Q: What does DFT (r2SCAN) give for Ti3Pt4Cu [Pmma]?
A: The largest spin moment within a sphere is 0.61 μB and the best other order less best altermagnet is -35 meV per magnetic atom.

Task: estimate the r2SCAN+U shifted to the HSE06 gap result for UPuCl6 [R-3, #148].
Answer: refractive index at 589 nm (across c) 1.57 and refractive index at 589 nm (along c) 1.47

Task: estimate the rMS-RPBEl result for CoNiInSb [Pmma, #51] (under biaxial strain of +3% in the (100) plane).
Answer: density of states within about 0.2 eV of the Fermi level 0.571 states/eV per atom, spin polarisation near the Fermi level -24.52 % and largest spin moment on one atom 1.140 μB

Task: estimate the r2SCAN+D3(BJ) result for ZrTiS4 [P-3m1] (-2.25% biaxial strain in the (0001) plane).
Answer: volume 20 Å³/atom

Q: What does DFT (r2SCAN) give for Sr2MgNpS5 [Cmc21, #36]?
A: The volume is 24 Å³/atom.

Q: What does PET-OMAD-S+D3(BJ) (machine-learned potential) give for C5H5ClIN [P21/m, #11]?
A: The volume is 13 Å³/atom.
When it is measured, the volume is 14.63 Å³/atom (295 K, diffraction).

Q: What does r2SCAN+rVV10 give for NaMgInBr6 [P-31c]?
A: The volume is 29 Å³/atom.

Task: estimate the HSE06 with spin–orbit coupling result for hole carriers in NaLiSe [Pnma, #62].
Answer: Seebeck coefficient at 300 K (doping 1e+18 per cm³) 538 μV/K, Seebeck coefficient at 300 K (doping 1e+19 per cm³) 344 μV/K, Seebeck coefficient at 300 K (doping 1e+20 per cm³) 175 μV/K and Seebeck coefficient at 300 K (doping 1e+21 per cm³) 59 μV/K

Q: What does r2SCAN with spin–orbit coupling give for electrons in Ca4SbPO [I4mm]?
A: The highest power factor over relaxation time (with a coefficient of at least 100 microvolt per K, 600 K) is 7.8 ×10¹⁰ W/(m K² s).

Q: What does mBJ give for Au2CaSiTe4 [I-42m]?
A: The electron effective mass is 0.12 m_e.

Task: estimate the r2SCAN+rVV10 result for AlTaMoO6 [Cmmm, #65].
Answer: volume 10 Å³/atom

Task: estimate the r2SCAN+rVV10 result for Ba2SnSe3F2 [Pnma, #62].
Answer: vibrational free energy (50 K) 26 meV/atom, vibrational free energy (100 K) 21 meV/atom, vibrational free energy (200 K) -2 meV/atom, vibrational free energy (298 K) -36 meV/atom, vibrational free energy (600 K) -184 meV/atom and vibrational free energy (1000 K) -440 meV/atom

Q: What does DFT (r2SCAN) give for Sr2Mn2SnGe [Imma, #74] (remark: not the ground state)?
A: The density of states within about 0.4 eV of the Fermi level is 0.503 states/eV per atom, the spin polarisation near the Fermi level is -45.85 % and the largest spin moment on one atom is 4.350 μB.

Q: What does r2SCAN with HSE06 band edges give for the V_S defect in CdZn4S5 [P3m1, #156] (1b site at fractional coordinates 1/3, 2/3, 0.77, optimal growth conditions for forming this defect) (remark: further charges may be stable)?
A: The formation energy with Fermi level in mid gap is 2.14 eV.

Q: What does DFT (r2SCAN) give for TaFeIrAl [F-43m, #216]?
A: The log moment slope with log volume is 2.09 and the hydrostatic bulk modulus is 224 GPa.

Q: What does DFT (r2SCAN) give for HoNiAl [P-62m, #189]?
A: The bulk modulus is 103 GPa.